crystal, symmetry, case, method, remark, result, lab value
WCrIr6, P4/mmm, -, DFT (r2SCAN), -, unscreened free-electron (Drude) plasma energy 5.90 eV; fraction of incident sunlight absorbed by an opaque specimen 34 %; T_vis of a 10 nm film 9 %; spectral width of the indefinite-permittivity range 0.00 eV; interband ε2 averaged over 800–2500 nm 48, -
PtPd₂Mg₂Sc₅, P4/mbm, -, DFT (r2SCAN), -, L* value 80; redness (a*) -1; b* value 5; CIELAB chroma 5, -
TiAgLaO₄, P4/nmm, -, DFT (r2SCAN), -, mean Bader atomic volume of silver 18.6 Å³; mean Bader atomic volume of lanthanum 17.3 Å³; mean Bader atomic volume of titanium 7.1 Å³; mean Bader atomic volume of oxygen 12.6 Å³, -
PtNi, Pmmn, -, DFT (r2SCAN), -, μ_Ni 0.98 μB; μ_Pt 0.38 μB, "Ni0.5Pt0.5 (alloy, Fm-3m): ordered moment 0.28 μB (for Ni, magnetic diffuse neutron scattering), ordered moment 0.17 μB (for Pt, magnetic diffuse neutron scattering)"
ZrHfNbN3, P3m1, -, DFT (r2SCAN), -, lowest optical phonon frequency at Γ (imaginary shown as negative) 119.3 cm-1, -
TiCl₂ (titanium dichloride), Cmcm, -, r2SCAN+U+rVV10, the magnetic order is undecided, max. atomic moment 1.40 μB; saturation magnetic polarisation Js 0.00 T, -
C₁₂H₁₀ClN₃O₄, P1̄, -, hybrid DFT (HSE06), -, calculated lowest direct bandgap 3.05 eV; calculated energy gap including spin-orbit interaction 3.03 eV, -
CdAs₂O₆ (cadmium metaarsenate), P3̄1m, -, DFT (r2SCAN), -, ΔE(VB1–VB2) 0.00 eV, -
Zn₂HgS₂Se (112̄0), R3m, 9.8 Å film, hybrid DFT (HSE06), -, conduction band minimum below the vacuum level 3.93 eV, -
LuBi2O4I, P4/mmm, -, DFT (r2SCAN), -, average second-order on-site IFC of Lu atoms 164 N/m; average second-order on-site IFC of Bi atoms 212 N/m; average second-order on-site IFC of O atoms 152 N/m; average second-order on-site IFC of I atoms 45 N/m, -
C₁₁H₁₂N₆O₃, Cc, -, r2SCAN+rVV10, -, conduction-band effective mass 7.10 m_e, -
AlNb₂Ta₈, P1̄, -, DFT (r2SCAN), -, NN Ta–Nb separation 2.81 angstrom; shortest Ta–Ta distance 2.83 angstrom; NN Ta–Al separation 2.84 angstrom, -
BiGaRuO6, P42nm, at 600 K, DFT (r2SCAN), -, lattice thermal conductivity κL 4.9 W/m-K; phonon thermal conductivity of the isotopically pure crystal 4.9 W/m-K; lattice contribution to the thermal conductivity with 100 nm grains 3.7 W/m-K; lattice heat diffusivity 1.5 mm²/s; constant-volume volumetric heat capacity ρc_v 3.33 MJ/(m³ K); heat-capacity-weighted anharmonic linewidth-to-frequency ratio in percent 3.4, -
Fr2AsCl5, I4mm, -0.75% biaxial strain in the (001) plane, DFT (PBEsol), -, static dielectric constant ε0 6.9, -
RhYF₆, R3̄, -, hybrid DFT (HSE06), -, calculated lowest direct bandgap 4.50 eV; calculated energy gap including spin-orbit interaction 4.36 eV; calculated smallest same-k valence-to-conduction gap with SOC 4.43 eV, -
K₄PoSe, P4/mmm, -, r2SCAN+rVV10, -, density of states effective mass for electrons 0.30 m_e; 300 K effective density of conduction-band states NC 4.2e+18 cm⁻³; energy difference between the first and second conduction bands 1.01 eV; mh 3.0 m_e; hole DOS mass mdh 10 m_e; valence-band effective DOS at 300 K 8.2e+20 cm⁻³, -